Computed values

| Crystal | Symmetry | System | measured | Method | Remark | Computed energy band gap [eV] |
|---|---|---|---|---|---|---|
| La2CrPt3As4 | P-4m2 | - | - | DFT (r2SCAN) | - | 0.0 |
| Li2CoFeO4 | C2/c | - | - | r2SCAN+U | - | 0.8 |
| Li3SmY2Se6 | C2/m | - | - | hybrid DFT (HSE06) | 4f levels left out | 2.3 |
| NaTlS3 | Cm | - | - | M06-HF | - | 6.8 |
| Zn2Cd3S3Se2 | Imm2 | - | - | hybrid DFT (HSE06) | - | 2.0 |
| Sn3SSe5 | P3m1 | - | Sn3SSe5 (alloy, P-3m1): optical gap 1.41 eV (300 K, piezoreflectance) | HSE06+D3(BJ) | - | 1.3 |
| orthorhombic CuTa2O6 | Pmmm | - | CuTa2O6 (phase not stated): band gap 2.4 eV | hybrid DFT (HSE06) | - | 3.1 |
| CaCuN | Cmcm | - | - | DFT (r2SCAN) | - | 0.5 |
| C11H9Br3Cu2N2O2 | P-1 | - | - | r2SCAN+rVV10 | - | 1.2 |
| AlTe | P63/mmc | - | - | hybrid DFT (HSE06) | - | 1.5 |
| La5YTe6 | C2/m | - | - | hybrid DFT (HSE06) | - | 0.0 |
| Ti3AsN | P63/mmc | - | - | PBEsol+DMFT | - | 0.0 |
| TiRuZn4 | F-43m | - | - | hybrid DFT (HSE06) | - | 0.3 |
| Ba4NiAgO8 | Cmmm | - | - | DFT (PBEsol) | - | 0.0 |
| Cu2HfBr6 | R-3 | - | - | hybrid DFT (HSE06) | - | 2.9 |
| TiCo (100) | Pnma | 5.2 Å film | bulk TiCo (Pm-3m): band gap 0 eV (a metal, no gap) | hybrid DFT (HSE06) | - | 0.0 |
| SrHfPb2O6 | F-43m | - | - | DFT (PBEsol) | - | 2.6 |
| Ta2Ni3PdAu2 | Ibam | Ibam order with 50% unlike pairs | - | HISS | - | 0.0 |
| HfPtSi | Pnma | - | - | DFT (PBEsol) | - | 0.0 |
| MgZrSe2 | P63/mmc | - | - | hybrid DFT (HSE06) | - | 0.7 |
| Li2Co(CO3)2 | Fdd2 | - | - | hybrid DFT (HSE06) | - | 5.1 |
| Mg14ZnMnO16 | Pmmm | - | - | hybrid DFT (HSE06) | - | 3.9 |
| Aurivillius-phase BaBi2Ta2O9 | I4/mmm | - | - | HSEsol | - | 3.6 |
| Hg2ZnS3 | P3m1 | - | - | hybrid DFT (HSE06) | - | 1.0 |
| CaHfSiO5 | C2/c | - | - | hybrid DFT (HSE06) | - | 6.7 |
| Tb3YS6 | R-3 | - | - | hybrid DFT (HSE06) | 4f levels left out | 3.6 |
| Ca2Sb2S5 | P21/c | - | - | HSE06 with spin-orbit coupling | - | 2.1 |
| VTiSi4 | F222 | +3% biaxial strain in the (001) plane | - | vdW-DF2 | - | 0.0 |
| Ba2Sn0.722Zr0.278O4 | I4/mmm | randomly mixed alloy | - | hybrid DFT (HSE06) | - | 4.7 |
| ZnGa2SiS6 | P2 | - | - | r2SCAN+rVV10 | - | 2.5 |
| HfPtNiZn | Imm2 | - | - | DFT (LDA) | - | 0.0 |
| RbGdMnS3 | Cmcm | - | - | hybrid DFT (HSE06) | - | 3.0 |